{"compound": "LiNbO2", "space_group": "P63/mmc", "method": "GGA-PBEsol", "lattice constant a [Å]": 2.891, "unit-cell parameter c [Å]": 10.39, "ρ [g/cm^3]": 5.821, "average distance from each atom to its closest neighbor [Å]": 2.110, "minimum distance from Nb to its nearest neighbors [Å]": 2.125, "longest Nb–X distance (X = first-shell neighbor) [Å]": 2.125, "lab value": "a = 2.9, c = 10.46 Å (experimental value quoted from earlier work)"}
{"compound": "ScN", "system": "(001) film, about 14 Å thick", "method": "HSE03", "calculated energy gap [eV]": 0.8}
{"compound": "alpha-tin", "system": "+2.4% equibiaxial strain in (111), other strain components zero", "method": "WC+SOC", "DOS within ~0.2 eV of EF [states/eV per atom]": 0.104}
{"compound": "B2 MgY", "space_group": "#221", "system": "ε_[110] = +2.4%, uniaxial", "method": "GGA-PBEsol", "minimum optical phonon frequency ω_min at the Γ point (imaginary modes negative) [cm-1]": 219.2, "electron MFP at 300 K [nm]": 2.719}
{"compound": "CsScH2As2O8", "space_group": "#14", "method": "DD-r²SCANH with spin-orbit coupling", "DD-r2SCANH minimum direct gap minus fundamental gap [eV]": 0.00}
{"compound": "C14 ZrMn2", "method": "AM05", "remark": "doubtful: it includes the strain energy of another functional's geometry", "formation energy from the elements [eV/atom]": -0.2, "lab value": "formation enthalpy -74.1 kJ/mol (powder, high-temperature direct synthesis calorimetry)"}
{"compound": "Eu2IrPtSn4", "space_group": "#38", "method": "r²SCAN", "largest atomic magnetic moment [μB]": 6.81, "Js [T]": 0.00, "magnitude of the spin polarisation of the Fermi-level density of states [%]": 0.0, "magnetic energy difference ΔE = E_other − EFM (lowest-energy other order) [meV per magnetic atom]": -3}
{"compound": "high-temperature barium germanate", "method": "HSE", "calculated energy gap [eV]": 5.5}
{"compound": "Ag2ZnCl6", "space_group": "C2", "method": "r²SCAN+rVV10", "smallest principal value of ħω_p [eV]": 0.18, "fraction of incident solar radiation absorbed by a flat surface [%]": 65, "LSPR quality factor −ε′/ε″ (λ = 633 nm)": 0.00, "reflectivity at 633 nm [%]": 40, "ΔR between polarizations at 633 nm [points]": 71}
{"compound": "LiMg2Zr", "space_group": "P4/mmm", "method": "r²SCAN", "remark": "the magnetic order is undecided", "largest atomic magnetic moment [μB]": 0.55, "Js [T]": 0.00, "magnitude of the spin polarisation of the Fermi-level density of states [%]": 0.0, "magnetic energy difference ΔE = E_other − EFM (lowest-energy other order) [meV per magnetic atom]": -2.2}
{"compound": "HfTiC", "space_group": "R3m", "method": "GGA-PBE", "DOS within ~0.2 eV of EF [states/eV per atom]": 0.584, "average band velocity magnitude at EF [10⁵ m/s]": 3.238}
{"compound": "Au2TiAl", "space_group": "#225", "method": "the RPA on formation and cohesion (on PBEsol's orbitals)", "remark": "from hcp Ti", "energy of formation from the elements within the RPA [eV/atom]": -0.47}
{"compound": "Bi2IBr", "space_group": "#12", "method": "r²SCAN+rVV10", "ρ [g/cm^3]": 7.10, "formation energy ΔEcp relative to the most competing phases [meV atom⁻¹]": 8, "E_coh per atom [eV/atom]": 2.44}
{"compound": "BaAg4As2", "space_group": "#166", "method": "r²SCAN", "ρ [g/cm^3]": 7.69, "E_coh per atom [eV/atom]": 3.15, "density of states at the Fermi level [per eV per atom]": 0.084}
{"compound": "ScCl2F", "space_group": "#71", "method": "HSE", "calculated minimum vertical gap between the valence and conduction bands [eV]": 5.23}
{"compound": "AuCu3-type ScIn3", "space_group": "#221", "system": "lattice parameters set to YIn3 values", "method": "GGA-PBE", "minimum optical phonon frequency ω_min at the Γ point (imaginary modes negative) [cm-1]": 73.58}
{"compound": "RbKBr2", "space_group": "P4/mmm", "method": "LAK", "V/N [Å3/atom]": 38}
{"compound": "Rh4GeTe7", "space_group": "R3", "method": "optB86b-vdW", "formation energy from the elements [eV/atom]": -0.4}
{"compound": "ThI2Cl2", "space_group": "I41md", "method": "HSE", "calculated energy gap [eV]": 3.4}
{"compound": "dizirconium silicide (Zr2Si)", "space_group": "#140", "method": "r²SCAN+rVV10", "calculated energy gap [eV]": 0.0, "lab value": "band gap 0 eV (tetragonal, metallic, no gap)"}
{"compound": "wurtzite BP", "space_group": "P63mc", "system": "-3.6% biaxial strain in the (11-20) plane", "method": "WC", "V/N [Å3/atom]": 11, "lab value": "unstrained BP (F-43m): volume 11.68 Å³/atom (diffraction)"}
{"compound": "Sc6CoSn2", "space_group": "#189", "method": "GGA-PBE", "ρ [g/cm^3]": 4.73, "formation energy ΔEcp relative to the most competing phases [meV atom⁻¹]": 24, "E_coh per atom [eV/atom]": 4.49, "density of states at the Fermi level [per eV per atom]": 1.44}
{"compound": "zinc silicon nitride (ZnSiN2)", "space_group": "#166", "method": "mBJ", "calculated energy gap [eV]": 3.7}
{"compound": "hcp lutetium", "system": "at 2 GPa", "method": "PET-MAD-S 1.6 (machine-learned potential)", "minimum optical phonon frequency ω_min at the Γ point (imaginary modes negative) [cm-1]": 53.49}
{"compound": "wurtzite cadmium sulfide", "space_group": "#186", "system": "biaxial ε∥ = +1%, (0001) plane", "method": "GGA-PBE", "V/N [Å3/atom]": 26, "lab value": "unstrained CdS (P63mc): volume 25.12 Å³/atom (diffraction)"}
{"compound": "TiSn2Se6", "space_group": "R-3", "system": "sheet, 2 layers", "method": "PBE+D3(BJ)", "cleavage energy [J m⁻²]": 0.4}
{"compound": "hcp Zn", "space_group": "P63/mmc", "method": "r²SCAN", "phonon-limited electrical resistivity ρc at 300 K [μΩ cm]": 11.86, "dimensionless electron–phonon coupling λel-ph": 0.711, "electron MFP at 300 K [nm]": 10.70, "lab value": "resistivity 6.06 μΩ cm (single crystal, along c, 298 K), electron–phonon coupling constant 0.37"}
{"compound": "RaAcPt2", "space_group": "#141", "method": "r²SCAN", "ρ [g/cm^3]": 10.90, "formation energy ΔEcp relative to the most competing phases [meV atom⁻¹]": 71, "E_coh per atom [eV/atom]": 5.03, "density of states at the Fermi level [per eV per atom]": 0.43}
{"compound": "PtTe", "space_group": "R-3m", "method": "GGA-PBEsol", "phonon-limited resistivity along the most conductive direction at 300 K [μΩ cm]": 10.48, "ρ_max/ρ_min over crystal directions": 1.91, "electron-phonon resistivity at 77 K in the Ziman approximation [μΩ cm]": 2.53, "temperature coefficient of the phonon-limited resistivity at 300 K [% per K]": 0.346, "Drude relaxation time at 300 K [fs]": 9.8, "Drude plasma frequency ωp from PBEsol [eV]": 6.34}
{"compound": "cubic strontium chloride", "system": "-4.5% [111] uniaxial strain, lateral dimensions fixed", "method": "GGA-PBEsol", "average distance from each atom to its closest neighbor [Å]": 2.895, "minimum distance from Cl to its nearest neighbors [Å]": 2.895, "longest Cl–X distance (X = first-shell neighbor) [Å]": 2.961}
{"compound": "K2SrCu", "space_group": "P-3m1", "method": "r²SCAN", "net magnetic moment μ [Bohr magnetons per atom]": 0.0}
{"compound": "PbMgSe2", "space_group": "Pmmn", "method": "r²SCAN+rVV10", "remark": "without LO-TO splitting", "highest phonon wavenumber at q = 0 (without LO–TO splitting) [cm-1]": 231}